H3F6N in R3 was studied in r²SCAN+D4, where its volume equals 13.3 Å³ per atom. Within r²SCAN, SrPtTl2 in Cmcm is found to have a volume of 25.8 Å³ per atom. Within GGA-PBEsol, zinc blende GaSb is found to have a volume of 28.6 Å³ per atom. Within r²SCAN+U, VOBr2 in Imm2 is found to have a volume of 22.4 Å³ per atom. Within r²SCAN, B2CN in P-4m2 is found to have a volume of 6.3 Å³ per atom. Within DFT-LDA, Ga4As3P in P-43m is found to have a volume of 21.7 Å³ per atom. ZrNi2Si2 in Fmmm was studied in DFT-LDA, where its volume equals 13.1 Å³ per atom. Experimentally, ZrNi2Si2 (I4/mmm) has a volume of 13.61 Å³/atom (diffraction). Al2HgO4 in Fd-3m was studied in GGA-PBE, where its volume equals 11.2 Å³ per atom. AuLi5O4 in I-4 was studied in r²SCANh, where its volume equals 9.6 Å³ per atom. Within r²SCAN+rVV10, WLiKO4 in P63 is found to have a volume of 16.9 Å³ per atom. Within r²SCAN, Pd2Ba2Ge in Fdd2 is found to have a volume of 26.3 Å³ per atom. Pt2Eu in Fd-3m was studied in GGA-PBE, where its volume equals 19.7 Å³ per atom. Experiment gives it a volume of 19.25 Å³/atom (diffraction). Within PBE+D3(BJ), 4H-SnS2 in P63mc is found to have a volume of 22.6 Å³ per atom. Sr3BaN2Br2 in Pm was studied in PET-OMAD-S (machine-learned potential), where its volume equals 25.0 Å³ per atom. Dy4Cs2O7 in P-31m was studied in r²SCAN, where its volume equals 18.3 Å³ per atom. Within GGA-PBE, Li4Y3Al3Si4 in Immm is found to have a volume of 18.0 Å³ per atom. TaZrN2 in P-6m2 was studied in PET-OMat-S (machine-learned potential), where its volume equals 11.3 Å³ per atom. SnKF5 in P4/mmm was studied in r²SCAN, where its volume equals 18.2 Å³ per atom. Within r²SCAN, Ga4ZnCuS8 in P1 is found to have a volume of 20.8 Å³ per atom. Within r²SCAN, Mn3Mg9N8 in R-3 is found to have a volume of 12.1 Å³ per atom. rutile GeO2 ((001) plane strained biaxially by +1%) was studied in rigid-ion Morse (force field), where its volume equals 9.5 Å³ per atom. Experimentally, unstrained GeO2 (P42/mnm) has a volume of 9.21 Å³/atom (diffraction). Within r²SCAN, Rh2ZrP2 in P-3m1 is found to have a volume of 15.8 Å³ per atom. Within GGA-PBEsol, PdRuSc2 in Fm-3m is found to have a volume of 16.5 Å³ per atom. Within GGA-PBE, Zn2SrSb2 in P-3m1 ((0001) plane strained biaxially by +3%) is found to have a volume of 29.0 Å³ per atom. In experiments on unstrained Zn2SrSb2 (P-3m1), the volume is 27.06 Å³/atom (diffraction).